Calculated properties

With DFT-r2SCAN, we obtain for Sn3Bi2Se3Te3 (C2/m) (+2% biaxial strain in the (010) plane) a volume of 32.3 Å3/atom.
With r²SCAN shifted to the HSE06 gap+SOC, we obtain for the calcium bismuth oxide Ca4Bi2O (I4/mmm) a zero-frequency electronic refractive index of 2.97, an ion-clamped dielectric constant of 8.80, a real part of the complex refractive index at 589 nm of 3.48, a Δn (long-wavelength limit) of 0.143, a birefringence Δn at 589 nm of 0.135 and an E_onset (direct absorption, α = 1/μm) of 1.25 eV.
With r²SCAN+U, we obtain for the actinium cadmium chromium oxide AcCdCr2O8 (I-4m2) a convex hull distance ΔE_hull of 70 meV per atom, a density ρ of 5.27 g/cm3 and a formation energy with SOC of -2.160 eV/atom.
With DFT-r2SCAN, we obtain for ScPdPtCu (F-43m) a N(EF) of 0.46 per eV per atom.
With MACE-MPA-0 (machine-learned potential), we obtain for Mn3CrFe3Co4Si5 (R3m) an enthalpy of formation of -0.40 eV/atom.
Calculations on a substitutional Si impurity at the P site in strontium indium phosphide SrIn2P2 (P63/mmc) (at the allowed chemical potentials that minimize its formation energy) with r²SCAN+rVV10 with HSE06 band edges yield a formation energy (charge 0, Fermi level at VBM) of 0.88 eV and a formation energy (charge -1, Fermi level at VBM) of 0.89 eV.
Calculations on Ti4Ir3Cu (Fmmm) with DFT-r2SCAN yield a bulk elastic modulus of 216 GPa.
Experimentally, Ag8SnSe6 (Pmn21) has a band gap of 0.82 eV. Calculations on Ag8SnSe6 (Pmn21) (on the r2SCAN structure) with r²SCAN with spin-orbit coupling (remark: it relaxed far from the starting structure) yield a calculated band gap Eg of 0.35 eV.
Calculations on BiN2F5 (Immm) with r²SCAN+rVV10 yield a frequency of the highest phonon mode of 2414 cm^-1, an average phonon frequency ⟨ω⟩ of 311 cm^-1, an equivalent Debye temperature for the first phonon frequency moment of 597 K, a largest gap in the vibrational density of states (VDOS) of 1784 cm^-1, a zero-point vibrational energy (ZPVE) of 57.9 meV per atom and a gravimetric heat capacity at constant volume (298 K) of 0.504 J/g·K.
As measured, undoped ZnV2O6 (C2/m) has a band gap of 2.09 eV (powder, diffuse reflectance). With PBEsol0, we obtain for a substitutional Mg impurity at the vanadium site in zinc vanadium oxide ZnV2O6 (C2) (sublattice concentration 1/8) (remark: doubtful) a calculated widest gap in the density of states around EF of 2.092 eV and a calculated highest occupied to lowest unoccupied eigenvalue gap of 2.092 eV.
With r²SCAN+rVV10, we obtain for CsTl2CdCl5 (I4/mcm) a Cs-projected ⟨ωph⟩ of 58 cm^-1, a Tl-projected ⟨ωph⟩ of 41 cm^-1, a Cd-projected ⟨ωph⟩ of 105 cm^-1 and a Cl-projected ⟨ωph⟩ of 132 cm^-1.
With DFT-r2SCAN, we obtain for LaCrO4F (C2/m) (remark: without LO-TO splitting) a maximum zone-center phonon frequency (no LO-TO splitting) of 985 cm^-1.